HSE06 + spin-orbit coupling predicts that the InxAl1−xAs (x = 0.25)/InxGa1−xP (x = 0.25) heterojunction, pseudomorphic on GaAs(001) has a conduction band lineup (second layer measured from the first layer) of 0.045 eV, a valence band lineup (first layer measured from the second layer) of 0.082 eV, a calculated band gap of the first layer of 1.791 eV and a calculated band gap of the second layer of 1.919 eV.

r²SCAN, against HSE06's band edges gives Sb on Te's site in CuAlTe2 [I-42d] an ionization energy of the deepest defect level, measured from the nearer band edge of 0.17 eV and a dopant acceptor ionisation energy from the valence-band edge of 0.17 eV.

r2SCAN predicts that monoclinic Na2C2O4N8·3H2O [C2] has a Raman shift of the strongest line of 1394 cm-1, a percentage of the total Raman spectral area in the strongest line of 23, a Raman efficiency dS/dΩ of the most intense line of 780 ×10⁻⁹ per cm per sr, a Raman efficiency summed over all modes of 3400 ×10⁻⁹ per cm per sr and an average electronic permittivity ε_el of 2.86.

r2SCAN predicts that LaCo3Si7 [R-3c] has a mean ε2 over 800–2500 nm (interband only, no Drude term) of 21.

LDA predicts that BaMgAlSn2 [I-4m2] has a DOS within ~0.2 eV of E_F of 0.410 states/eV per atom.

r²SCAN+rVV10 gives monoclinic HgPtCl5 (mercury platinum chloride) [C2/c] an average partial charge on mercury by Bader partitioning of 0.92 e, an average partial charge on platinum by Bader partitioning of 0.89 e and an average partial charge on chlorine by Bader partitioning of -0.36 e.

optB88-vdW gives Cu on the Ni site in rhombohedral NiSe (nickel selenide) [R-3m] (sublattice concentration 1/14) a DOS within ~0.4 eV of E_F of 0.763 states/eV per atom.

r²SCAN+U predicts that monoclinic Ca2NiIrO6 (calcium nickel iridium oxide) [C2/m] has a calculated direct band gap of 0.67 eV and a calculated E_g (with SOC) of 0.55 eV.

rev-vdW-DF2 gives Pb2Pr4Cl3 [P-3m1] a formation energy from the elements of -1.36 eV atom⁻¹.

PBE0 gives Cs3Sb2Br9 [P-3m1] an a-axis length of 8.110 Å and a c of 9.859 Å. Measurements on it find a = 7.902, c = 9.712 Å (layered vacancy-ordered perovskite, 300 K, powder XRD).

evGW@r²SCAN gives monoclinic Ga2SSe2 [C2/m] (same cell size and shape as Sc2SSe2) a calculated minimum direct band gap of 1.505 eV.

r2SCAN predicts that triclinic Bi6O5F8 [P1] has an elastic modulus c24 of -9.3 GPa, an elastic modulus c25 of -3.8 GPa, an elastic modulus c26 of 1.9 GPa, an elastic modulus c34 of -10.9 GPa, an elastic modulus c35 of -2.2 GPa and an elastic modulus c36 of 0.0 GPa.

r2SCAN predicts that orthorhombic CoHf6N4 (cobalt hafnium nitride) [Cmcm] has a modulus of rigidity of 141 GPa and a tensile modulus of 349 GPa.

PBEsol+DMFT at 600 K with U = 4 eV predicts that tetragonal Sr2TiVN4 (strontium titanium vanadium nitride) [P4/nmm] (u: 4.0, double counting: following, bands: pbesol, kelvin: 600) has a DMFT magnetic-ion character of the band-edge states (lesser of the two edge values, 0 if there is no gap or a broad band defines it) of 0.00 %.

r2SCAN predicts that trigonal Mg-Ga-Al compound Mg6Ga10Al [P-31m] has a cell volume per atom of 18.8 Å³ per atom.

r2SCAN predicts that a neutral C-site vacancy in orthorhombic YMoC2 (yttrium molybdenum carbide) [Pnma] (Wyckoff position 4c at (0.16, 0.25, 0.75), C-rich limit) has a ΔE_f of -0.47 eV.